Simulation summary

## Pb2HoAl3O8 [Pn-3m]
DFT (r2SCAN) results
me* (DOS): 1.6 m_0
conduction band effective density of states Nc at 300 K: 5.3e+19 per cm³
splitting between the lowest and second-lowest conduction bands: 0.00 eV
hole effective mass mp*: 3.0 m_0
hole density-of-states effective mass: 6.5 m_0
effective density of states for holes at T = 300 K: 4.2e+20 per cm³

## trigonal NbMo₂CrN₄ [P3m1], P3m1 order with 4% unlike pairs
SevenNet-0 (machine-learned potential) results
relative energy taking the P3m1 atomic ordering with 9% unlike-species pairs as zero: -2.995 meV atom⁻¹

## monoclinic Pb₂MnO₂Cl₂ [C2/m]
r²SCAN+U+rVV10 results
shortest Mn–O bond length: 2.02 Å
shortest Pb–O bond length: 2.31 Å
shortest Mn–Cl bond length: 2.65 Å

## orthorhombic Sc₃NiN [Cmcm]
DFT (r2SCAN) results
PDOS(EF) of scandium 3d orbitals per eV per atom of Sc: 0.74
PDOS(EF) of nickel 3d orbitals per eV per atom of Ni: 0.30
PDOS(EF) of nitrogen 2p orbitals per eV per atom of N: 0.061

## MgCo2In5 [P42/m]
DFT (r2SCAN) results
maximum ρλ over the transport axes: 82.4 ×10⁻¹⁶ Ω m²
spin polarization P of the electric current: 100 %

## hexagonal Sc₃Zr₃RuBi₂ [P6̄2m]
DFT (r2SCAN) results
shortest Sc–Ru bond length: 2.66 Å
shortest Zr–Ru bond length: 3.04 Å
shortest Sc–Bi bond length: 3.05 Å

## monoclinic SrCo(PO₄)₂ [C2/m]
r²SCAN+U results
volume: 12 Å³ per atom

## bridgmanite (magnesium metasilicate)
Boltzmann equation in r²SCAN results
wave-like tunneling fraction of the lattice thermal conductivity at 300 K from the Boltzmann transport equation with r2SCAN: 5.32 %
ratio of maximum to minimum directional lattice thermal conductivity at 300 K from the Boltzmann transport equation with the r2SCAN functional: 1.08
smallest principal value of the lattice thermal conductivity tensor at 300 K from the Boltzmann transport equation with r²SCAN: 14.89 W/(m·K)
mean phonon Γ/ω at 300 K (r2SCAN BTE): 1.17 %
isotropic average of the lattice thermal conductivity at 300 K at the r2SCAN level: 15.65 W/(m·K)
experiment: thermal conductivity = 5.1 W/(m K) (polycrystal, 295 K)

## triclinic Cm(H₂PO₂)₃·H₂O [P1̄]
r²SCAN+rVV10 results
total magnetization: 7 μB per formula unit
μ0M: 0.39 T

## TiMoNi6 [Pmm2]
DFT (r2SCAN) results
distance between nearest nickel atoms: 2.47 Å
shortest Mo–Ni bond length: 2.50 Å
shortest Ti–Ni bond length: 2.50 Å

## monoclinic Ag₃BiTe₄(001) surface [C2/m], top layer a half layer of AgBi, then Te
r²SCAN+rVV10 results
shift of the outer Ag atoms toward the vacuum, relative to the slab midplane: -1.89 Å
shift of the outer Bi atoms toward the vacuum, relative to the slab midplane: 0.04 Å

## rhombohedral MoTeSe [R3m]
r²SCAN+rVV10 results
shortest Mo–Se bond length: 2.54 Å
shortest Mo–Te bond length: 2.71 Å

## rhombohedral Mg₂TeS [R3m]
hybrid DFT (HSE06) results
calculated minimum direct band gap: 2.36 eV
calculated SOC-corrected band gap: 2.06 eV
calculated spin-orbit-corrected direct band-gap energy: 2.06 eV

## tetragonal Mn₂IrS₄ [P4₁22]
r²SCAN shifted to the HSE06 gap results
RI at 589 nm (polarization ⊥ c): 3.58
refractive index at 589 nm for light polarized along c: 3.79

## t-zirconia, +1.5% shear strain between [100] and [001]
DSH results
calculated Eg^dir: 6.658 eV
experiment: ZrO2 (tetragonal, P42/nmc): smallest direct gap = 5.87 eV (film, nanostructure, 5 nm layers in Al2O3 nanolaminate, Al2O3 absorption subtracted, optical transmission and reflection)

## tetragonal Hf₂NbAg [P4/mmm]
MVS results
DOS near EF (about ±0.4 eV): 0.962 states/eV per atom

## orthorhombic AgAlSeS [I2₁2₁2₁], at 300 K
DFT (r2SCAN) results
lattice thermal conductivity κL of an individual 100 nm crystallite along the a axis: 0.63 W/(m·K)
b-axis κph within one 100 nm crystallite: 0.66 W/(m·K)
κL along c in a single 100 nm grain: 0.59 W/(m·K)

## non-crystalline O₆₆.₆₇Si₃₃.₃₃, interstitial Fe, mean over sites
hybrid DFT (HSE06) results
remark: this method missed its lab check; a learned potential made the glass; HSE06 spreads holes too much in silica
vertical trap level above the valence band edge for q = +2 → +1: 4.17 eV
+2 → +1 charge transition level below the conduction band bottom, atoms fixed in the relaxed structure of charge state +2: 3.32 eV
vertical trap level above the valence band edge for q = +1 → +2: 1.59 eV
+1 → +2 charge transition level below the conduction band bottom, atoms fixed in the relaxed structure of charge state +1: 5.90 eV
vertical trap level above the valence band edge for q = +1 → 0: 6.71 eV
+1 → 0 charge transition level below the conduction band bottom, atoms fixed in the relaxed structure of charge state +1: 0.78 eV

## DySb [Fm-3m], electrons
hybrid DFT (HSE06) results
thermoelectric power (TEP) at 300 K with doping of 1e+18 per cubic centimetre: -4 μV/K
thermoelectric power (TEP) at 300 K with doping of 1e+19 per cubic centimetre: -4 μV/K
thermoelectric power (TEP) at 300 K with doping of 1e+20 per cubic centimetre: -5 μV/K
thermoelectric power (TEP) at 300 K with doping of 1e+21 per cubic centimetre: -8 μV/K

## monoclinic K₂Dy₄Cu₄Se₉ [C2/m]
hybrid DFT (HSE06) results
remark: 4f levels left out
calculated minimum direct band gap: 1.78 eV

## orthorhombic Y₃CuS₂ [Immm]
DFT (r2SCAN) results
shear modulus μ: 42.8 GPa
tensile modulus: 110 GPa
transverse contraction ratio: 0.28
volumetric mass density: 4.99 g/cm³
inverse volume compressibility: 83.0 GPa
universal anisotropy index (5G_V/GR + KV/KR − 6): 0.75

## trigonal LaHfSbO₆ [P312]
Boltzmann equation in the hybrid HSE06 results
wave-like tunneling fraction of κL at 300 K from the Boltzmann transport equation with HSE06: 2.69 %
ratio of maximum to minimum directional lattice thermal conductivity at 300 K from the Boltzmann transport equation with HSE06: 1.47
lattice contribution to the thermal conductivity at 300 K, minimized over direction (Boltzmann equation, HSE06 hybrid functional): 4.78 W/(m·K)
HSE06 average phonon linewidth-to-frequency ratio at 300 K: 1.3 %
average κL at 300 K (HSE06, BTE): 6.28 W/(m·K)

## hexagonal Sc₃Si₅(202̄1) surface [P6̄2m]
DFT (r2SCAN) results
workfunction: 4.0 eV

## cubic Al₄SbAs₃ [P4̄3m]
r²SCAN+rVV10 and r²SCAN results
most intense Raman peak: 347 cm^-1
area fraction of the most intense Raman line in per cent: 49
scattering efficiency of the strongest Raman line: 840 ×10⁻⁹ per cm per sr
spectrally integrated Raman efficiency (all bands): 1700 ×10⁻⁹ per cm per sr
isotropic average of the electronic dielectric tensor: 8.80